{"compound": "YRhH₆", "space_group": "R-3m", "method": "r2SCAN", "frequency of the lowest Γ-point optical mode (negative values denote imaginary frequencies) [cm⁻¹]": 77.63, "direction-averaged CLTE at 300 K [10⁻⁶/K]": 16.51, "basal-plane linear expansion coefficient α⊥ at 300 K [10⁻⁶/K]": 31.73, "linear thermal expansivity along c at 300 K [10⁻⁶/K]": -13.92, "Grüneisen constant γ at 300 K": 1.742, "heat capacity at 300 K under constant pressure [J/(mol K)]": 94.32}
{"compound": "Sn₂GeSi₇", "space_group": "Imm2", "method": "r2SCAN", "frequency of the lowest Γ-point optical mode (negative values denote imaginary frequencies) [cm⁻¹]": 58.04, "direction-averaged CLTE at 300 K [10⁻⁶/K]": 3.246, "Grüneisen constant γ at 300 K": 0.507, "heat capacity at 300 K under constant pressure [J/(mol K)]": 212.2, "entropy S at T = 298.15 K [J/(mol K)]": 253.2}
{"compound": "In3GaAl2As6", "space_group": "Pmm2", "method": "PET-OMAD-S (machine-learned potential)", "frequency of the lowest Γ-point optical mode (negative values denote imaginary frequencies) [cm⁻¹]": 41.71, "direction-averaged CLTE at 300 K [10⁻⁶/K]": 3.550, "Grüneisen constant γ at 300 K": 0.417, "heat capacity at 300 K under constant pressure [J/(mol K)]": 279.2, "entropy S at T = 298.15 K [J/(mol K)]": 426.2}
{"compound": "RhB", "space_group": "P63/mmc", "method": "PET-OMAD-S (machine-learned potential)", "frequency of the lowest Γ-point optical mode (negative values denote imaginary frequencies) [cm⁻¹]": 201.1, "direction-averaged CLTE at 300 K [10⁻⁶/K]": 6.217, "Grüneisen constant γ at 300 K": 1.616, "heat capacity at 300 K under constant pressure [J/(mol K)]": 40.02, "entropy S at T = 298.15 K [J/(mol K)]": 40.24}
{"compound": "Sc2SbTe", "space_group": "P4/mmm", "method": "r2SCAN", "frequency of the lowest Γ-point optical mode (negative values denote imaginary frequencies) [cm⁻¹]": 61.69, "direction-averaged CLTE at 300 K [10⁻⁶/K]": 12.90, "basal-plane linear expansion coefficient α⊥ at 300 K [10⁻⁶/K]": 13.21, "linear thermal expansivity along c at 300 K [10⁻⁶/K]": 12.29, "Grüneisen constant γ at 300 K": 1.702, "heat capacity at 300 K under constant pressure [J/(mol K)]": 98.88}
{"compound": "TaWMoRu", "space_group": "F-43m", "method": "PET-OMAD-S (machine-learned potential)", "frequency of the lowest Γ-point optical mode (negative values denote imaginary frequencies) [cm⁻¹]": 132.3, "direction-averaged CLTE at 300 K [10⁻⁶/K]": 6.612, "Grüneisen constant γ at 300 K": 2.083, "heat capacity at 300 K under constant pressure [J/(mol K)]": 96.00, "entropy S at T = 298.15 K [J/(mol K)]": 136.80}
{"compound": "KMgSb", "space_group": "P4/nmm", "method": "PBEsol", "frequency of the lowest Γ-point optical mode (negative values denote imaginary frequencies) [cm⁻¹]": 75.61, "direction-averaged CLTE at 300 K [10⁻⁶/K]": 21.97, "basal-plane linear expansion coefficient α⊥ at 300 K [10⁻⁶/K]": 21.40, "linear thermal expansivity along c at 300 K [10⁻⁶/K]": 23.12, "Grüneisen constant γ at 300 K": 1.255, "heat capacity at 300 K under constant pressure [J/(mol K)]": 73.59}
{"compound": "B₅N₄As", "space_group": "I-4", "method": "PET-OMAD-S (machine-learned potential)", "frequency of the lowest Γ-point optical mode (negative values denote imaginary frequencies) [cm⁻¹]": 364.7, "direction-averaged CLTE at 300 K [10⁻⁶/K]": 2.577, "basal-plane linear expansion coefficient α⊥ at 300 K [10⁻⁶/K]": 1.536, "linear thermal expansivity along c at 300 K [10⁻⁶/K]": 4.658, "Grüneisen constant γ at 300 K": 0.869, "heat capacity at 300 K under constant pressure [J/(mol K)]": 113.3}
{"compound": "GaAl5As6", "space_group": "Pmm2", "method": "r2SCAN", "frequency of the lowest Γ-point optical mode (negative values denote imaginary frequencies) [cm⁻¹]": 59.53, "direction-averaged CLTE at 300 K [10⁻⁶/K]": 4.409, "Grüneisen constant γ at 300 K": 0.624, "heat capacity at 300 K under constant pressure [J/(mol K)]": 266.3, "entropy S at T = 298.15 K [J/(mol K)]": 332.9}
{"compound": "NiAlP", "space_group": "F-43m", "method": "PBEsol", "frequency of the lowest Γ-point optical mode (negative values denote imaginary frequencies) [cm⁻¹]": 260.0, "direction-averaged CLTE at 300 K [10⁻⁶/K]": 10.98, "Grüneisen constant γ at 300 K": 1.780, "heat capacity at 300 K under constant pressure [J/(mol K)]": 66.84, "entropy S at T = 298.15 K [J/(mol K)]": 70.17}
{"compound": "Ir₂Ru", "space_group": "Immm", "method": "r2SCAN", "frequency of the lowest Γ-point optical mode (negative values denote imaginary frequencies) [cm⁻¹]": 128.6, "direction-averaged CLTE at 300 K [10⁻⁶/K]": 6.564, "Grüneisen constant γ at 300 K": 2.514, "heat capacity at 300 K under constant pressure [J/(mol K)]": 73.98, "entropy S at T = 298.15 K [J/(mol K)]": 100.14}
{"compound": "PdCu2In", "space_group": "P4/mmm", "method": "r2SCAN", "frequency of the lowest Γ-point optical mode (negative values denote imaginary frequencies) [cm⁻¹]": 113.4, "direction-averaged CLTE at 300 K [10⁻⁶/K]": 16.25, "Grüneisen constant γ at 300 K": 2.469, "heat capacity at 300 K under constant pressure [J/(mol K)]": 100.68, "entropy S at T = 298.15 K [J/(mol K)]": 154.20}
{"compound": "CaIrO3-type magnesium metagermanate (MgGeO3)", "method": "PET-OMAD-S (machine-learned potential)", "frequency of the lowest Γ-point optical mode (negative values denote imaginary frequencies) [cm⁻¹]": 121.9, "direction-averaged CLTE at 300 K [10⁻⁶/K]": 11.73, "Grüneisen constant γ at 300 K": 1.842, "heat capacity at 300 K under constant pressure [J/(mol K)]": 93.75, "entropy S at T = 298.15 K [J/(mol K)]": 78.90, "experimental value": "MgGeO3 (R-3): linear thermal expansion coefficient 7.77 10⁻⁶/K (333 K, X-ray powder diffraction); MgGeO3 (phase not stated): standard entropy 70.5 J/(mol K) (298 K)"}
{"compound": "Hf2N2O", "space_group": "I4/mmm", "method": "PET-OMAD-S (machine-learned potential)", "frequency of the lowest Γ-point optical mode (negative values denote imaginary frequencies) [cm⁻¹]": 165.7, "direction-averaged CLTE at 300 K [10⁻⁶/K]": 0.538, "Grüneisen constant γ at 300 K": 0.144, "heat capacity at 300 K under constant pressure [J/(mol K)]": 94.50, "entropy S at T = 298.15 K [J/(mol K)]": 107.90}
{"compound": "CaSnSe₂", "space_group": "R-3m", "method": "r2SCAN", "frequency of the lowest Γ-point optical mode (negative values denote imaginary frequencies) [cm⁻¹]": 50.43, "direction-averaged CLTE at 300 K [10⁻⁶/K]": 22.16, "basal-plane linear expansion coefficient α⊥ at 300 K [10⁻⁶/K]": 24.56, "linear thermal expansivity along c at 300 K [10⁻⁶/K]": 17.36, "Grüneisen constant γ at 300 K": 2.353, "heat capacity at 300 K under constant pressure [J/(mol K)]": 101.40}
{"compound": "Zr₂S", "space_group": "P6₃/mmc", "method": "r2SCAN", "frequency of the lowest Γ-point optical mode (negative values denote imaginary frequencies) [cm⁻¹]": 85.89, "direction-averaged CLTE at 300 K [10⁻⁶/K]": 6.587, "basal-plane linear expansion coefficient α⊥ at 300 K [10⁻⁶/K]": 5.508, "linear thermal expansivity along c at 300 K [10⁻⁶/K]": 8.745, "Grüneisen constant γ at 300 K": 1.299, "heat capacity at 300 K under constant pressure [J/(mol K)]": 70.17}
{"compound": "Hf₂MoAg", "space_group": "Fm-3m", "method": "PET-OMAD-S (machine-learned potential)", "frequency of the lowest Γ-point optical mode (negative values denote imaginary frequencies) [cm⁻¹]": 137.5, "direction-averaged CLTE at 300 K [10⁻⁶/K]": 8.976, "Grüneisen constant γ at 300 K": 1.823, "heat capacity at 300 K under constant pressure [J/(mol K)]": 97.84, "entropy S at T = 298.15 K [J/(mol K)]": 154.80}
{"compound": "alpha-BIBO (BiB3O6)", "space_group": "C2", "method": "PBEsol", "frequency of the lowest Γ-point optical mode (negative values denote imaginary frequencies) [cm⁻¹]": 125.7, "direction-averaged CLTE at 300 K [10⁻⁶/K]": 15.41, "Grüneisen constant γ at 300 K": 0.453, "heat capacity at 300 K under constant pressure [J/(mol K)]": 145.0, "entropy S at T = 298.15 K [J/(mol K)]": 156.3, "experimental value": "linear thermal expansion coefficient 50.4 10⁻⁶/K (along b, 298.15 to 572.65 K, principal coefficient α2), heat capacity 169 J/(mol K) (323 K)"}
{"compound": "Ag₂AuIn", "space_group": "P4/mmm", "method": "PET-OMAD-S (machine-learned potential)", "frequency of the lowest Γ-point optical mode (negative values denote imaginary frequencies) [cm⁻¹]": 69.50, "direction-averaged CLTE at 300 K [10⁻⁶/K]": 18.31, "Grüneisen constant γ at 300 K": 2.408, "heat capacity at 300 K under constant pressure [J/(mol K)]": 101.84, "entropy S at T = 298.15 K [J/(mol K)]": 190.88}
{"compound": "Ca₅S₄Se", "space_group": "I4/mmm", "method": "PBEsol", "frequency of the lowest Γ-point optical mode (negative values denote imaginary frequencies) [cm⁻¹]": 64.31, "direction-averaged CLTE at 300 K [10⁻⁶/K]": 13.34, "Grüneisen constant γ at 300 K": 1.419, "heat capacity at 300 K under constant pressure [J/(mol K)]": 235.8, "entropy S at T = 298.15 K [J/(mol K)]": 301.1}
{"compound": "CdAlAsSe", "space_group": "R3m", "method": "PET-OMAD-S (machine-learned potential)", "frequency of the lowest Γ-point optical mode (negative values denote imaginary frequencies) [cm⁻¹]": 48.09, "direction-averaged CLTE at 300 K [10⁻⁶/K]": 5.376, "Grüneisen constant γ at 300 K": 0.617, "heat capacity at 300 K under constant pressure [J/(mol K)]": 92.80, "entropy S at T = 298.15 K [J/(mol K)]": 139.80}
{"compound": "HgCdSTe", "space_group": "R3m", "method": "PET-OMAD-S (machine-learned potential)", "frequency of the lowest Γ-point optical mode (negative values denote imaginary frequencies) [cm⁻¹]": 19.55, "direction-averaged CLTE at 300 K [10⁻⁶/K]": 4.852, "Grüneisen constant γ at 300 K": 0.496, "heat capacity at 300 K under constant pressure [J/(mol K)]": 96.20, "entropy S at T = 298.15 K [J/(mol K)]": 185.64}
{"compound": "InGaAl₃As₅", "space_group": "Imm2", "method": "PET-OMAD-S (machine-learned potential)", "frequency of the lowest Γ-point optical mode (negative values denote imaginary frequencies) [cm⁻¹]": 48.21, "direction-averaged CLTE at 300 K [10⁻⁶/K]": 3.321, "Grüneisen constant γ at 300 K": 0.401, "heat capacity at 300 K under constant pressure [J/(mol K)]": 227.7, "entropy S at T = 298.15 K [J/(mol K)]": 325.8}
{"compound": "In₃GaAl₂Sb₆", "space_group": "Pmm2", "method": "r2SCAN", "frequency of the lowest Γ-point optical mode (negative values denote imaginary frequencies) [cm⁻¹]": 36.37, "direction-averaged CLTE at 300 K [10⁻⁶/K]": 5.160, "Grüneisen constant γ at 300 K": 0.624, "heat capacity at 300 K under constant pressure [J/(mol K)]": 284.6, "entropy S at T = 298.15 K [J/(mol K)]": 470.4}
{"compound": "MgIn₂GeO₆", "space_group": "R-3", "method": "PBEsol", "frequency of the lowest Γ-point optical mode (negative values denote imaginary frequencies) [cm⁻¹]": 107.3, "average electronic part of the relative permittivity": 4.481, "direction-averaged CLTE at 300 K [10⁻⁶/K]": 3.204, "Grüneisen constant γ at 300 K": 0.445, "heat capacity at 300 K under constant pressure [J/(mol K)]": 191.6, "entropy S at T = 298.15 K [J/(mol K)]": 188.8}
{"compound": "bismuth oxytelluride (Bi₂O₂Te)", "space_group": "I4/mmm", "method": "PBEsol", "frequency of the lowest Γ-point optical mode (negative values denote imaginary frequencies) [cm⁻¹]": 55.03, "direction-averaged CLTE at 300 K [10⁻⁶/K]": 16.79, "Grüneisen constant γ at 300 K": 2.079, "heat capacity at 300 K under constant pressure [J/(mol K)]": 117.55, "entropy S at T = 298.15 K [J/(mol K)]": 180.35}
{"compound": "InGa₄N₅", "space_group": "Imm2", "method": "r2SCAN", "frequency of the lowest Γ-point optical mode (negative values denote imaginary frequencies) [cm⁻¹]": 98.14, "direction-averaged CLTE at 300 K [10⁻⁶/K]": 3.583, "Grüneisen constant γ at 300 K": 0.800, "heat capacity at 300 K under constant pressure [J/(mol K)]": 180.2, "entropy S at T = 298.15 K [J/(mol K)]": 175.7}
{"compound": "In₄PAs₂Sb", "space_group": "P-42m", "method": "PET-OMAD-S (machine-learned potential)", "frequency of the lowest Γ-point optical mode (negative values denote imaginary frequencies) [cm⁻¹]": 47.03, "direction-averaged CLTE at 300 K [10⁻⁶/K]": 3.544, "Grüneisen constant γ at 300 K": 0.409, "heat capacity at 300 K under constant pressure [J/(mol K)]": 189.52, "entropy S at T = 298.15 K [J/(mol K)]": 313.28}
{"compound": "GaAl₅Sb₆", "space_group": "Pmm2", "method": "PBEsol", "frequency of the lowest Γ-point optical mode (negative values denote imaginary frequencies) [cm⁻¹]": 45.08, "direction-averaged CLTE at 300 K [10⁻⁶/K]": 3.823, "Grüneisen constant γ at 300 K": 0.471, "heat capacity at 300 K under constant pressure [J/(mol K)]": 275.8, "entropy S at T = 298.15 K [J/(mol K)]": 414.8}
{"compound": "Ba₂AgO₂F", "space_group": "R-3m", "method": "r2SCAN", "frequency of the lowest Γ-point optical mode (negative values denote imaginary frequencies) [cm⁻¹]": 46.32, "direction-averaged CLTE at 300 K [10⁻⁶/K]": 14.82, "Grüneisen constant γ at 300 K": 1.316, "heat capacity at 300 K under constant pressure [J/(mol K)]": 137.58, "entropy S at T = 298.15 K [J/(mol K)]": 211.86}
{"compound": "GaAl₃Sb₃As", "space_group": "Pm", "method": "PBEsol", "frequency of the lowest Γ-point optical mode (negative values denote imaginary frequencies) [cm⁻¹]": 43.78, "direction-averaged CLTE at 300 K [10⁻⁶/K]": 4.895, "Grüneisen constant γ at 300 K": 0.600, "heat capacity at 300 K under constant pressure [J/(mol K)]": 183.84, "entropy S at T = 298.15 K [J/(mol K)]": 265.52}
{"compound": "YAu₂Si₂", "space_group": "I4/mmm", "method": "PET-OMAD-S (machine-learned potential)", "frequency of the lowest Γ-point optical mode (negative values denote imaginary frequencies) [cm⁻¹]": 55.30, "direction-averaged CLTE at 300 K [10⁻⁶/K]": 14.48, "Grüneisen constant γ at 300 K": 2.467, "heat capacity at 300 K under constant pressure [J/(mol K)]": 119.10, "entropy S at T = 298.15 K [J/(mol K)]": 185.15}